First-principles data

DFT-r2SCAN predicts that Na5ReO6 (C2/m, no. 12) has a density of 4.65 g/cm³, an energy above competing phases of -115 meV/atom and a cohesive energy of 4.41 eV/atom.

DFT-PBE predicts that LiPaO3 (I4_1/amd, no. 141) has a net moment of 0.00 μB per atom.

DFT-r2SCAN gives TbCoGa5 (P4/mmm) a volume of 16.9 Å³ per atom.

DFT-r2SCAN gives Pr6O7Se2 (P31m) a volume of 19.8 Å³ per atom.

PET-MAD-S 1.6 (machine-learned potential) predicts that hcp Re (+2.4% biaxial (0001) strain at constant perpendicular cell length) has a lowest optical phonon at the zone centre (negative if imaginary) of 97.28 cm⁻¹.

DFT-r2SCAN gives KAcSn2O6 (Cm, no. 8) a lowest optical vibration of 55 cm⁻¹ and a width of negative permittivity between 30 and 330 cm⁻¹ of 35 cm⁻¹.

DFT-PBEsol predicts that InSn (P4/mmm, no. 123) has a volume of 26.1 Å³ per atom.

G₀W₀@r2SCAN gives Ba3(BO3)P (P6_3/mmc, no. 194) a least direct gap by G0W0 from r2SCAN of 3.04 eV and an excess of the least direct gap over the band gap by G0W0 from r2SCAN of 0.15 eV.

DFT-r2SCAN gives Ba2CdTl3 (P3m1, no. 156) a volume of 34.5 Å³ per atom.

r2SCAN+rVV10 predicts that Ca3AlAs3 (Pnma, no. 62) has a density of 3.64 g/cm³, an energy above competing phases of -28 meV/atom and a cohesive energy of 4.07 eV/atom.

DFT-r2SCAN predicts that InSbS2 (P1) has a volume of 26.9 Å³ per atom.

DFT-HSE06 predicts that KTaO3 (Fd-3m) has a calculated least direct gap of 5.11 eV. Experiment gives KTaO3 (Pm-3m) a smallest direct gap of 4.15 eV (295 K, spectroscopic ellipsometry).

DFT-PBE gives a freestanding sheet of TiSnS2Se2 a work function of 5.90 eV.

r2SCAN+U predicts that CsNiVF6 (Imma, no. 74) has a largest atomic moment of 1.75 μB, a magnetisation of 0.00 T and a lead of parallel spins over the best other order of -8 meV per magnetic atom.

r2SCAN+rVV10 predicts that BaMgIn3 (I-4m2) has an energy of formation of -0.50 eV per atom.

r2SCAN+rVV10 predicts that K4CuCl3 (Pm-3m, no. 221) has a density-of-states mass of the electrons of 1.99 mₑ, an electron mass in the lightest direction of 0.75 mₑ, an electron mass in the heaviest direction of 0.75 mₑ, an electrons' distance to the next band at their edge of 1.01 eV, a density-of-states mass of the holes of 3.16 mₑ and a hole mass in the lightest direction of 3.06 mₑ.